Computed values

Zn9PdIr2 [P4/mmm, #123]; r²SCAN; calculated band-gap energy (incl. SOC): 0.00 eV
Sc4GeCBi [Cmcm]; r²SCAN; calculated band-gap energy (incl. SOC): 0.00 eV
SnGa3In4 [Pc, #7]; r²SCAN; calculated band-gap energy (incl. SOC): 0.00 eV
InPt2MgBa [I-4m2, #119]; r²SCAN; calculated band-gap energy (incl. SOC): 0.00 eV
VNb4Ta [P4/mmm, #123]; r²SCAN; calculated band-gap energy (incl. SOC): 0.00 eV
ZnNiSb [F-43m, #216]; r²SCAN; calculated band-gap energy (incl. SOC): 0.00 eV
Sr3Au4In2Ga2 [P-3m1]; r²SCAN; calculated band-gap energy (incl. SOC): 0.00 eV
Hf4MnIr2 [R-3m]; r²SCAN; calculated band-gap energy (incl. SOC): 0.00 eV
In2BiTe3 [Immm, #71]; r2SCAN+rVV10; calculated band-gap energy (incl. SOC): 0.00 eV
Bi4Pt3PdSr2 [P-4m2, #115]; HSE06; calculated band-gap energy (incl. SOC): 0.00 eV
Pt5Sr2Ge4 [Fmmm, #69]; r²SCAN; calculated band-gap energy (incl. SOC): 0.00 eV
Mn3Pt [P-4m2]; r²SCAN; calculated band-gap energy (incl. SOC): 0.00 eV [expt.: Mn3Pt (cubic L1_2, Pm-3m): band gap = 0 eV (metallic, no gap)]